DFT results

tetragonal MgAl2SiAs4 (space group #82) was studied in DFT-r2SCAN, where its bulk elastic modulus equals 71 GPa.

orthorhombic niobium manganese silicide (Nb2Mn4Si5) (space group #72) was studied in DFT-r2SCAN, where its stiffness matrix element C11 equals 333 GPa, its stiffness matrix element C12 equals 91.4 GPa, its stiffness matrix element C13 equals 51.0 GPa, its stiffness matrix element C22 equals 335 GPa, its stiffness matrix element C23 equals 68.4 GPa and its stiffness matrix element C33 equals 311 GPa.

Sr4Cr3O9 (space group P1) was studied in r2SCAN+U, where its energy above the ground-state hull equals 10 meV/atom and its density equals 5.16 g/cm3.

Within r2SCAN+rVV10, ZnScTe (space group R-3m) is found to have a DOS at EF with SOC of 0.26 per eV per atom.

hexagonal lanthanum copper hafnium selenide (La3CuHfSe7) (space group #173) was studied in PET-OMat-S (machine-learned potential) (remark: without LO-TO splitting), where its ω_max(Γ) equals 244 cm-1.

Within DFT-r2SCAN, rhombohedral thallium osmium oxide (TlOsO3) (space group #148) is found to have an E_form of -0.99 eV per atom.

Within DFT-r2SCAN, tetragonal nickel aluminum germanide (Ni5AlGe) (space group #123) is found to have a modulus of rigidity (G) of 77 GPa and a tensile modulus of 203 GPa.

orthorhombic indium vanadium bromide (In2VBr5) (space group #42) was studied in r2SCAN+U+rVV10, where its hole mass parallel to the c-axis equals 0.98 m_0, its a-axis hole mass mh,a equals 3.7 m_0 and its mh* (∥ b) equals 3.8 m_0.

tetragonal Sc-Ru-Pt compound Sc4RuPt3 (space group #139) was studied in DFT-r2SCAN, where its modulus of rigidity (G) equals 52.6 GPa, its tensile modulus equals 141 GPa, its Poisson ratio equals 0.34, its density equals 10.4 g/cm3, its bulk modulus B equals 152 GPa and its A^U equals 0.21.

ternary skutterudite Rh2Ge3S3 was studied in r2SCAN shifted to the HSE06 gap, where its refractive index perpendicular to the c axis at 589 nm equals 4.21 and its refractive index at 589 nm for light polarized along c equals 4.13.

cubic Sr-Rh compound Sr2Rh (space group #225) was studied in PET-OMat-S (machine-learned potential), where its volume per atom equals 33.0 A^3/atom.

Within DFT-HSE06, AgBiSnS3 (space group P21/m) is found to have a theoretical band gap Eg of 1.52 eV.

Within DFT-r2SCAN, the (10-12) surface of CaSc2S3 (space group P-3m1) (ending in ScS over CaS) is found to have a specific surface energy of 0.61 J m-2.

monoclinic As4SOSe4 (space group #8) was studied in HSE06+D3(BJ) (remark: doubtful: the cell and its end members may not have kept one structure), where its mixing energy relative to As2SSe2 and As2OSe2 in the C2/m structure equals 26.67 meV/atom.

Within DFT-r2SCAN, LaMn6GaGe5 (space group Amm2) is found to have a Ge–Ge nearest-neighbor distance of 2.45 angstrom, a Mn–Ge nearest-neighbor distance of 2.58 angstrom, a Mn–Ga nearest-neighbor distance of 2.59 angstrom and a La–Ge nearest-neighbor distance of 2.91 angstrom.

Sb2O3 (space group Fd-3m) was studied in DFT-r2SCAN, where its volume per atom equals 18.1 A^3/atom. In experiments on it, the volume is 17.17 Å³/atom (diffraction).